## RbAg3S2 [C2/m]
r2SCAN+SOC results
remark: The undoped crystal's own electrons and holes change the coefficient by 10 μV/K or more up to 10¹⁸ per cm³ at 600 K and up to 10¹⁹ at 900 K, and the second set's often at heavier doping and lower temperature too. Those values, of which some even have their sign reversed, hang on the gap, and on giving electrons and holes the same relaxation time. r2SCAN usually makes a gap too narrow. HSE06 gives these bands a gap of 1.15 eV
thermopower S (undoped, best-conducting direction, 600 K): 12 μV/K
thermopower S (undoped, best-conducting direction, 900 K): 23 μV/K
undoped Seebeck coefficient along the second-best conducting direction at 300 K: -933 μV/K
undoped Seebeck coefficient along the second-best conducting direction at 600 K: -512 μV/K
undoped Seebeck coefficient along the second-best conducting direction at 900 K: -364 μV/K

## Cu7Sn6Bi2 [P-3m1]
r2SCAN meta-GGA results
ρ_calc: 8.68 g/cm3
E_coh: 3.38 eV/atom
electronic density of states at the Fermi level N(EF): 0.35 per eV per atom

## monoclinic ZrTeO5 [C2/c], electrons as charge carriers
r2SCAN+SOC results
maximum power factor divided by relaxation time at 900 K with a Seebeck coefficient magnitude of at least 100 μV/K: 19 ×10¹⁰ W/(m K² s)

## monoclinic NbMo4 [C2/m], (100) face, outermost layer Nb, subsurface Mo
r2SCAN meta-GGA results
work function Φ: 3.57 eV

## trigonal ScInAl2O6 [P-3m1]
r2SCAN+rVV10 results
effective mass of electrons: 0.46 m0

## orthorhombic NiTi2O5 [Cmcm], at 300 K
r2SCAN+U results
Λ_median of heat-carrying phonons: 57 nm
median phonon group velocity (heat-carrying modes): 3.8 km/s
median lifetime of heat-carrying phonons: 12 ps

## Mn8Ge [I4/mmm], +1.6% biaxial strain in the (001) plane, other dimensions held
DFT-LDA results
average DOS within approximately ±0.2 eV of the Fermi level: 1.241 states/eV per atom

## tetragonal Gd2O3 [P-4m2]
r2SCAN meta-GGA results
magnetic moment per atom: 2.80 Bohr magnetons per atom

## monoclinic LuInSb2O8 [Cm]
r2SCAN+D3(BJ)-ATM results
remark: doubtful
hole conductivity effective mass (directional harmonic mean): 7.099 m0

## trigonal BaCa2O3 [P-3m1]
a hybrid's calculation of manganese's light (HSE06 ΔSCF on r2SCAN+U's structure, scaled to measurement) results
Mn²⁺ emission energy: 1.87 eV

## rhombohedral Ta3NbFe8 [R3m]
r2SCAN+SOC results
spin magnetization: 1.22 T

## SrLa3Pd8 [R3m]
r2SCAN meta-GGA results
smallest palladium–palladium separation d_min: 2.75 Å
nearest-neighbour bond length d(La–Pd): 3.22 Å
nearest-neighbour bond length d(Sr–Pd): 3.25 Å